{"formula": "As3Li4MnO12V", "sg": "No. 1", "xc": "GGA-PBEsol", "atomic volume [Å³/atom]": 12.1}
{"formula": "NbW8", "sg": "No. 139", "xc": "r²SCAN", "Nb 4d partial density of states at the Fermi level per eV per Nb atom": 0.31, "W 5d partial density of states at the Fermi level per eV per W atom": 0.28}
{"formula": "chlorine pentafluoride", "sg": "No. 36", "xc": "diffusion Monte Carlo on cohesion (with LDA's fixed nodes, against r2SCAN+rVV10)", "cohesive energy correction ΔE_coh from diffusion quantum Monte Carlo [eV atom⁻¹]": -0.35}
{"formula": "fcc Au(100)/cubic BaZrO3(100) stack", "xc": "r2SCAN+rVV10", "shortest nearest-neighbour distance across the interface [Å]": 2.55, "interface dipole barrier [eV]": 1.50}
{"formula": "hexagonal lanthanum(III) bromide", "case": "p-type carriers", "xc": "r2SCAN + SOC", "(PF/τ)_max (300 K) [×10¹⁰ W/(m K² s)]": 9.3, "(PF/τ)_max (600 K) [×10¹⁰ W/(m K² s)]": 19, "(PF/τ)_max (900 K) [×10¹⁰ W/(m K² s)]": 23}
{"formula": "Ba2Cr2CsF11", "sg": "No. 139", "xc": "r2SCAN+U and HSE06", "high-frequency dielectric constant": 2.21, "lattice contribution to the static dielectric constant": 4.84, "refractive index": 1.49, "linear birefringence": 0.013, "optical reflectivity at photon energies below Eg": 0.038, "electronic part of the polarisability (αel) [Å³ per formula unit]": 18.9}
{"formula": "Na3LaAc2S6", "sg": "C2/m", "xc": "r2SCAN+rVV10", "hole mass mh at 26 degrees from [10−1] [m_e]": 1.4, "mh* along b [m_e]": 2.3, "hole mass mh at 16 degrees from [101] [m_e]": 2.4}
{"formula": "manganese(II) dicyanamide", "sg": "No. 136", "xc": "PET-OMat-S+D3(BJ) (machine-learned potential)", "remark": "not the ground state", "elastic stiffness c11 [GPa]": 11.07, "elastic stiffness c12 [GPa]": 35.71, "elastic stiffness c13 [GPa]": 45.89, "elastic stiffness c33 [GPa]": 174.4, "elastic stiffness c44 [GPa]": 5.37}
{"formula": "AlCo2Ti", "sg": "No. 123", "xc": "DFT-LDA", "remark": "doubtful: it includes the strain energy of another functional's geometry", "formation energy from the elements [eV atom⁻¹]": -0.57, "measured": "AlCo2Ti (Fm-3m): formation enthalpy -220 kJ/mol (powder, 298 K, high-temperature direct synthesis calorimetry)"}
{"formula": "Cu2O", "sg": "Pn-3m", "xc": "DD-r2SCANH with spin-orbit coupling", "calculated energy band gap [eV]": 1.73, "measured": "band gap 2.17 eV (0 K, direct)"}
{"formula": "Ba2AgScO4", "sg": "P4/mmm", "xc": "r²SCAN", "energy above hull (E_hull) [meV atom⁻¹]": 0.0, "E_coh [eV atom⁻¹]": 5.51, "ρ [g/cm³]": 5.71}
{"formula": "CsCl-type TcV", "xc": "r²SCAN", "atomic volume [Å³/atom]": 13.6, "measured": "volume 13.77 Å³/atom (diffraction)"}
{"formula": "RbNaAgCl3", "sg": "P21/m", "xc": "r2SCAN+rVV10", "energy above hull (E_hull) [meV atom⁻¹]": 44, "E_coh [eV atom⁻¹]": 3.17, "ρ [g/cm³]": 3.38}
{"formula": "BaLa4Cu4FeO13", "sg": "P4/m", "case": "at 300 K", "xc": "r2SCAN+U", "remark": "metallic, and in good metals electrons carry most of the heat; the lattice part leaves out scattering by electrons, so may be too high", "phononic part of the thermal conductivity [W/m·K]": 2.7, "kL (no isotope scattering) [W/m·K]": 2.7, "lattice thermal conductivity of a polycrystal with 100 nm grains [W/m·K]": 2.2, "thermal diffusivity due to phonons [mm²/s]": 0.97, "CV/V [MJ/(m³ K)]": 2.77, "heat-capacity-weighted anharmonic linewidth-to-frequency ratio in percent": 3.9}
{"formula": "Ca4SSb2", "sg": "No. 122", "xc": "r2SCAN+rVV10", "density-of-states mass of conduction electrons [m_e]": 1.6, "conduction band effective density of states Nc at 300 K [cm^-3]": 4.9e+19, "gap to the next-higher conduction band [eV]": 0.17, "effective mass of a hole (m*h) [m_e]": 0.52, "hole density-of-states effective mass [m_e]": 0.91, "effective density of states in the valence band at 300 K [cm^-3]": 2.2e+19}
{"formula": "Ge3PtSr", "sg": "No. 107", "case": "electrons in the conduction band", "xc": "HSE06 + SOC", "(PF/τ)_max (300 K) [×10¹⁰ W/(m K² s)]": 0.79, "(PF/τ)_max (600 K) [×10¹⁰ W/(m K² s)]": 2.6, "(PF/τ)_max (900 K) [×10¹⁰ W/(m K² s)]": 5.1}